Crystal  Symmetry  Case  Functional  Remark  Result  experiment
La₄AgSe₂S  P2/m  -  r²SCAN+rVV10  -  shear modulus 28.5 GPa; Young's modulus 75.3 GPa; Poisson ratio 0.32; density 6.32 g/cm³; hydrostatic bulk modulus 70.0 GPa; universal anisotropy index 1.7  -
hemusite (Cu₆SnMoS₈)  -  P = 2 GPa  LC-ωPBE  -  calculated smallest direct gap 6.759 eV  -
C₃H₈ON₂  Fdd2  -  r²SCAN+rVV10  without LO-TO splitting  top optical phonon 3429 cm⁻¹  -
Li2NbO3  Immm  -  r²SCAN  has imaginary modes; without LO-TO splitting  top optical phonon 603 cm⁻¹  -
NdPS₄  I4₁/acd  -  r²SCAN  4f levels left out  calculated least direct gap 2.68 eV  -
K₂Tl₂ZnF₆  C2/m  -  r²SCAN  -  energy above hull 74 meV/atom; cohesive energy 3.59 eV/atom; density 5.24 g/cm³; formation energy with spin-orbit coupling -2.407 eV/atom  -
Ag₂AlSbSe₄  P1  -  r²SCAN+rVV10  -  mean Bader basin volume (Ag) 22.5 Å³; mean Bader basin volume (Al) 6.6 Å³; mean Bader basin volume (Sb) 25.1 Å³; mean Bader basin volume (Se) 31.6 Å³  -
VNbCN  R3̄m  -  PBEsol  -  lowest optical phonon at the zone centre (negative if imaginary) 116.1 cm⁻¹; resistivity from phonons at 300 K (in the basal plane) 39.49 μΩ cm; resistivity from phonons at 300 K (along c) 64.89 μΩ cm; electron-phonon coupling constant λ 0.979; electrons' mean free path at 300 K 2.245 nm  -
NaHgAuS₂  Pccm  -  r²SCAN+rVV10  -  field gradient Vzz (Na) 0.28 ×10²¹ V/m²; field gradient's asymmetry (Na) 0.82; quadrupole coupling size (Na) 0.707 MHz; highest NQR line (Na) 0.391 MHz; field gradient Vzz (S) -3.31 ×10²¹ V/m²; field gradient's asymmetry (S) 0.77  -
Zn2Te3O8  C2/c  -  r²SCAN  -  energy of formation -1.28 eV per atom  formation enthalpy -1722 kJ/mol (powder, 298.15 K, acid-solution calorimetry in 5 N HCl)
AgAu₂PdIn₂  P3m1  -  PBEsol  -  volume 17.7 Å³ per atom  -
Nb₂Co₂InSb  I4̄2d  electrons as charge carriers  HSE06 with spin–orbit coupling  -  Seebeck coefficient at 300 K (doping 1e+18 per cm³) -556 μV/K; Seebeck coefficient at 300 K (doping 1e+19 per cm³) -362 μV/K; Seebeck coefficient at 300 K (doping 1e+20 per cm³) -191 μV/K; Seebeck coefficient at 300 K (doping 1e+21 per cm³) -59 μV/K  -
Ca₂RhPtN  P4/mmm  -  r²SCAN  -  absorption of a small sphere in water (400 to 700 nm) 27 μm²/μm³; absorption of a small sphere in water (700 to 1350 nm) 5.1 μm²/μm³  -
Ag₉GaS₆  P1  -  r²SCAN with spin–orbit coupling  The undoped crystal's own electrons and holes change the coefficient by 10 μV/K or more up to 10¹⁹ per cm³ at 600 K and up to 10²⁰ at 900 K, and the second set's often at heavier doping and lower temperature too. Those values, of which some even have their sign reversed, hang on the gap, and on giving electrons and holes the same relaxation time. r2SCAN usually makes a gap too narrow. HSE06 gives these bands a gap of 0.89 eV  undoped carriers of each sign (300 K) 7.6e+15 per cm³; undoped carriers of each sign (600 K) 8.7e+17 per cm³; undoped carriers of each sign (900 K) 5.8e+18 per cm³  -
YZr₃N₄  Pm3̄m  -  r²SCAN  -  shear modulus 161 GPa; Young's modulus 395 GPa  -
distorted antiperovskite Ca₃AsN  -  C(As), growth conditions most conducive to defect formation  r²SCAN with HSE06 band edges  -  formation energy with Fermi level in mid gap 2.42 eV  -